DFT results

Ga2AlBN4 (space group P-42m) by r²SCANh -> calculated minimum vertical band gap 4.141 eV
Tl$_5$BiO$_4$ (space group C2/m) by optB86b-vdW -> net spin moment 0.0 μ_B/atom
ilmenite-type TiSnO$_3$ (space group R-3) by r2SCAN -> volumetric mass density 4.43 g/cc, formation energy with respect to competing phases 11 meV per atom, cohesive energy per atom 5.84 eV per atom
LaRuSi2 (space group P21/m) by r2SCAN -> volumetric mass density 6.42 g/cc, formation energy with respect to competing phases -25 meV per atom, cohesive energy per atom 5.77 eV per atom, DOS at the Fermi level 0.42 per eV per atom
LaCoAl3 (space group I4mm) by r2SCAN -> net spin moment 0.0 μ_B/atom
ordered Cs$_{0.5}$K$_{0.5}$Br (space group P-3m1), +1.5% biaxial strain in (0001), no Poisson relaxation by HSE06+D3(BJ) -> calculated energy band gap 5.5 eV
MgThN$_2$ (space group R-3m) by r2SCAN -> atomic volume 15 A^3/atom
Li$_2$BiCuCl$_6$ (space group R3) by r²SCAN+rVV10, for one domain at 0 K -> magnitude of d$_{33}$ along [001] 3.6 pC/N
KCu$_2$Ge (space group R-3m) by r2SCAN -> net spin moment 0.0 μ_B/atom
YAl(BO$_3$)$_2$ (space group R-3) by G0W0 with the Bethe-Salpeter equation (from r²SCAN) -> G0W0-BSE energy of the first direct exciton 7.52 eV, calculated exciton binding energy included in the optical gap 1.41 eV
Cu, external pressure of 4 GPa by PBE -> average DOS within approximately ±0.2 eV of the Fermi level 0.299 states/eV per atom, mean Fermi speed 10.99 10⁵ m/s, Drude plasma energy ħω_p averaged over directions 9.038 eV, directionally averaged resistivity–mean free path product 6.652 10⁻¹⁶ Ω m² [experimental value: Cu (Fm-3m) at ambient pressure: plasma energy = 9.04 eV (unscreened Drude value)]
Li4PtSn (space group P6/mmm) by r2SCAN -> atomic volume 15 A^3/atom
TiHfCAs (space group P3m1) by PBE (remark: doubtful: it includes the strain energy of another functional's geometry) -> formation energy per atom -0.8 eV per atom
MnCrVO$_6$ (space group P-1) by r²SCAN+U -> formation energy with respect to competing phases 40 meV per atom
BaTl$_2$Sb (space group P4/mmm), wavelength: 633, thickness: 10 by PBEsol, for the best-conducting or the mean polarisation -> E$_{pl}$ of the lowest plasmon mode (best-conducting or average polarization) 10.35 eV
ilmenite-type MgIrO$_3$ by r2SCAN -> atomic volume 11 A^3/atom
MgCd$_2$Te$_3$ (space group I-4m2) by PBE -> atomic volume 35 A^3/atom
antifluorite Rb$_2$Se by PBEsol (remark: without LO-TO splitting) -> ω$_{max}$(Γ) 101 cm-1
Ruddlesden-Popper Ba$_2$SnO$_4$ (space group I4/mmm) by PBEsol -> average electron effective mass 0.38 mₑ
CsTlF$_2$ (space group R-3m) by r2SCAN -> calculated minimum vertical gap between the valence and conduction bands 4.21 eV
zinc-blende InP (space group F-43m), +1.5% biaxial strain in the (111) plane, other dimensions held by HSE06@PBE -> calculated energy band gap 1.1 eV [experimental value: unstrained InP (F-43m): band gap = 1.42 eV (Varshni fit to 0 K)]
corundum-type In$_2$O$_3$ (space group R-3c) by r2SCAN -> static dielectric constant 12
CaWO4 (space group I41/a) by PBEsol -> formation energy per atom -2.7 eV per atom [experimental value: formation enthalpy = -1624.2 kJ/mol (scheelite, 298 K)]
Ta4RuN5 (space group P-6m2) by PET-OMat-S (machine-learned potential) -> frequency of the lowest Γ-point optical mode (negative values denote imaginary frequencies) -166.5 cm-1
KTaF$_6$ (space group P4$_2$/mcm) by HSE06 -> calculated energy band gap 8.6 eV
Ba2SrBN3 (space group P4mm) by HSE06 -> calculated energy band gap 1.3 eV
CaSi$_2$Ge$_2$ (space group P-3m1) by PBEsol -> average DOS within approximately ±0.2 eV of the Fermi level 0.266 states/eV per atom, Drude plasma energy ħω_p averaged over directions 4.554 eV, in-plane Drude plasma frequency 5.029 eV, Drude plasma energy ħω_p along the c axis 3.411 eV, directionally averaged resistivity–mean free path product 20.62 10⁻¹⁶ Ω m², ab-plane ρ × λ 17.74 10⁻¹⁶ Ω m²
cubic BaF$_2$ by WC -> calculated energy band gap 6.9 eV [experimental value: band gap = 10.59 eV (fluorite, low temperature)]
MnCrI$_5$ (space group C2/m) by r²SCAN+U -> atomic volume 37 A^3/atom
SnSi$_2$Ge$_3$ (space group Imm2) by SCAN (remark: doubtful: it includes the strain energy of another functional's geometry) -> formation energy per atom 0.1 eV per atom
GaSe, doped with 10^18.31 cm⁻³ P, grown at 620 °C with anion share 1 by VASP (PBEsol with hybrid band edges) -> decimal logarithm of the hole number density per cubic centimetre 15.89, log10 of the compensating charge density in cm⁻³ 17.1, supersaturation expressed as a chemical potential difference 0.496 eV
ordered Ta$_{0.5}$Nb$_{0.5}$Si (space group Fm-3m) by PBEsol -> frequency of the lowest Γ-point optical mode (negative values denote imaginary frequencies) 96.98 cm-1